* Al$_6$VTa (Cmmm), -1% (010) biaxial strain: PBEsol volume 14.8 Å³/atom
* SnHgS (P2$_1$/m): r2SCAN+rVV10 volume 27.5 Å³/atom
* Ba$_7$I$_2$Br$_{12}$ (P$\bar{6}$): r2SCAN+rVV10 volume 35.2 Å³/atom
* MnOs3B8 (P63/mmc): PBEsol volume 8.6 Å³/atom
* SnNi$_6$Sr$_2$ (C2/m), [100] axis strained uniaxially by +1%: SevenNet-l3i5 (machine-learned potential) volume 17.0 Å³/atom
* MoGeO2 (C2/m), -3% biaxial strain in the (010) plane: HSE06 volume 11.2 Å³/atom
* BiAgSrBa (F$\bar{4}$3m): HSE06 volume 35.3 Å³/atom
* CoAgAs (P4/nmm): r2SCAN+rVV10 volume 15.1 Å³/atom
* distorted-rutile niobium dioxide (I4$_1$/a): LDA volume 11.4 Å³/atom; vs measured: volume 11.68 Å³/atom (diffraction)
* Ag$_2$La$_2$O$_5$ (C2/m), external pressure of 8 GPa: PET-OMAD-S (machine-learned potential) volume 13.8 Å³/atom
* TeS (P1): r2SCAN+rVV10 volume 28.6 Å³/atom
* KCaBO3 (P63/mmc): r²SCAN volume 13.4 Å³/atom